DFT results

Rb5Br4Cl (I4/mmm); DFT-HSE06; calculated VBM–CBM gap: 5.57 eV
CsZn2(BO3)Cl2 (R32); GW (G0W0@r2SCAN); calculated VBM–CBM gap: 6.96 eV
TiSn6F16 (C2/c); r2SCAN+rVV10; calculated VBM–CBM gap: 2.61 eV
OsO4 (osmium(VIII) oxide) (C2/c); r2SCAN+rVV10; calculated VBM–CBM gap: 3.62 eV
Na2PtH6 (Fm-3m); DFT-HSE06; calculated VBM–CBM gap: 4.61 eV
SnTe (tin(II) telluride) (Pnma), at 1 GPa; MS1; calculated VBM–CBM gap: 0.00 eV [experiment: SnTe (Fm-3m) at ambient pressure: band gap = 0.3 eV (0 K)]
Mg4TeSe3 (R-3m); DFT-HSE06; calculated VBM–CBM gap: 1.15 eV
KVO3 (potassium metavanadate) (P21/m); DFT-r2SCAN; calculated VBM–CBM gap: 2.84 eV [experiment: KVO3 (Pbcm): band gap = 3.1 eV (powder, 295 K, diffuse reflectance)]
SrSc2ZrO6 (P-3m1); DFT-HSE06; calculated VBM–CBM gap: 4.81 eV
Cu0.625Ag0.375AlTe2 (I-42d), random alloy; DFT-HSE06; calculated VBM–CBM gap: 2.17 eV
BaCoFeCmO6 (Cm); DFT-HSE06; calculated VBM–CBM gap: 0.00 eV
NiIrSn2 (P-3m1); DFT-r2SCAN; calculated VBM–CBM gap: 0.00 eV
P4N4Cl8 (K form); DFT-HSE06; calculated VBM–CBM gap: 5.43 eV
MgMnCr4Se8 (F-43m); DFT-HSE06; calculated VBM–CBM gap: 1.28 eV
LiAlSe2 (lithium aluminum selenide) (I-42d); evGW@r2SCAN; calculated VBM–CBM gap: 4.81 eV [experiment: LiAlSe2 (Pna21): band gap = 3.6 eV (powder, optical band gap)]
WMn3Pd12 (P4/mmm); DFT-r2SCAN; calculated VBM–CBM gap: 0.00 eV